| Formula | Symmetry | Case | experiment | Functional | Remark | Result |
|---|---|---|---|---|---|---|
| strontium monoaluminate | C2 | (010) biaxial strain, ε = -1.5% | unstrained SrAl2O4 (P21): volume 13.71 Å³/atom (diffraction) | PET-OMat-S (machine-learned potential) | - | volume 14.0 Å^3/atom |
| AcPaSi2O8 | I-4m2 | - | - | r2SCAN | - | ΔE(VB1–VB2) 0.00 eV |
| Ti2PaBa3O9 | P-3m1 | - | - | r2SCAN | - | product of resistivity and electron mean free path along the least favourable axis 233 ×10⁻¹⁶ Ω m²; spin polarization of the current 100 % |
| Al3In4Sb7 | R3m | 29% unlike-species pairs, R3m ordering | - | PET-OMat-S (machine-learned potential) | - | bulk modulus K 41 GPa |
| W2OF8 | C2/m | biaxially strained by +3.6% in the (001) plane, cell otherwise fixed | - | rVV10 | without LO-TO splitting | highest optical phonon frequency at Γ 796 1/cm |
| Ga3Mg5Ba(010) surface | Cmcm | - | - | r2SCAN | - | surface energy 0.70 J m⁻² |
| PbCuPr | P6_3/mmc | - | - | r2SCAN + SOC | The undoped crystal's own electrons and holes change the coefficient by 10 μV/K or more up to 10²¹ per cm³ at 300 K, up to 10²¹ at 600 K and up to 10²¹ at 900 K, and the second set's often at heavier doping and lower temperature too. Those values, of which some even have their sign reversed, hang on the overlap, and on giving electrons and holes the same relaxation time. r2SCAN can close a real gap. In the DFT code and without spin-orbit coupling, HSE06 gives these bands no gap | intrinsic Seebeck coefficient at 300 K with DOS scattering 16 uV/K; intrinsic Seebeck coefficient at 600 K with DOS scattering 20 uV/K; intrinsic Seebeck coefficient at 900 K with DOS scattering 21 uV/K |
| TaTiO4 | P2/c | - | - | r2SCAN+rVV10 | - | D(E) averaged from about 0.4 eV below to about 0.4 eV above EF 0.281 states/eV per atom; electron spin polarization in an energy window around EF 92.85 %; max. atomic spin moment ms 0.702 μ_B |
| In4Li5(0001) surface | P-3m1 | Li termination above In | - | r2SCAN | - | surface energy 0.58 J m⁻² |
| Sr5Si2P6 | Pbam | - | - | r2SCAN+rVV10 | - | average vibrational frequency of the strontium atoms 118 1/cm; average vibrational frequency of the silicon atoms 299 1/cm; average vibrational frequency of the phosphorus atoms 244 1/cm |
| stillwellite-type barium borophosphate | - | - | - | r2SCAN | signs depend on the cell's orientation | SHG tensor component d11 0.01 pm/V |
| W2Cr3Fe | R-3m | - | - | r2SCAN | - | W 5d partial density of states at the Fermi level per eV per W atom 0.85; Cr 3d partial density of states at the Fermi level per eV per Cr atom 0.85; Fe 3d partial density of states at the Fermi level per eV per Fe atom 0.85 |
| AuTeH | P-1 | - | - | r2SCAN+D3(BJ) | without LO-TO splitting | highest optical phonon frequency at Γ 4237 1/cm |
| La4CSb2 | I4/mmm | - | - | r2SCAN+rVV10 | - | NN La–C separation 2.55 angstrom; NN La–Sb separation 3.31 angstrom |
| Ni3Sc2P4(131) surface | Cmce | spin-paired calculation | - | r2SCAN | - | surface energy 0.97 J m⁻² |
| Hf5NiSn3 | P63/mcm | - | - | r2SCAN | - | mean atoms-in-molecules (AIM) charge on Hf 1.21 e; mean atoms-in-molecules (AIM) charge on Ni -1.46 e; mean atoms-in-molecules (AIM) charge on Sn -1.53 e |
| orthorhombic Fe3B | Pnma | - | - | r2SCAN | - | bulk modulus K 213 GPa |
| Rh2La3CaSi6 | P6/mmm | - | - | r2SCAN | - | principal component of the electric field gradient at the calcium site 0.43 ×10²¹ V/m²; Ca-site field-gradient asymmetry parameter 0.00; abs(CQ) for Ca 0.428 MHz; highest pure quadrupole resonance frequency of calcium 0.092 MHz; principal component of the electric field gradient at the lanthanum site -7.12 ×10²¹ V/m²; La-site field-gradient asymmetry parameter 0.91 |
| aluminium tantalate | I4_1md | - | - | HSE06+BSE | - | ground-state direct-exciton binding energy 0.655 eV; BSE refractive index at 589 nm 2.139 |
| MoCa2O5 | C2 | negative charge carriers (e⁻) | - | r2SCAN + SOC | The electrons are so heavy that they may hop rather than move in bands, which the calculation assumes | Seebeck coefficient (1e+18 cm⁻³ doping, 600 K) -844 uV/K; Seebeck coefficient (1e+19 cm⁻³ doping, 600 K) -646 uV/K; Seebeck coefficient (1e+20 cm⁻³ doping, 600 K) -448 uV/K; Seebeck coefficient (1e+21 cm⁻³ doping, 600 K) -251 uV/K |
| NaPF6·H2O | Pnna | - | - | r2SCAN | has imaginary modes | phonon cutoff frequency 3798 1/cm; maximum longitudinal phonon frequency at the Gamma point 3798 1/cm |
| KSr(CO3)F | P-6m2 | electrons | - | r2SCAN + SOC | - | Seebeck coefficient (1e+18 cm⁻³ doping, 600 K) -521 uV/K; Seebeck coefficient (1e+19 cm⁻³ doping, 600 K) -325 uV/K; Seebeck coefficient (1e+20 cm⁻³ doping, 600 K) -145 uV/K |
| ScAgTl2Cl6 | R-3 | - | - | r2SCAN+rVV10 | - | m*_DOS (electrons) 2.9 m_0; conduction band effective density of states Nc at 300 K 1.3e+20 cm^-3; energy separation to the next conduction band 0.05 eV; effective hole mass 1.9 m_0; valence band DOS mass 9.5 m_0; hole effective density of states (Nv) at 300 K 7.3e+20 cm^-3 |
| Ga2Zn6Au | Immm | - | - | r2SCAN | - | volume 17.5 Å^3/atom |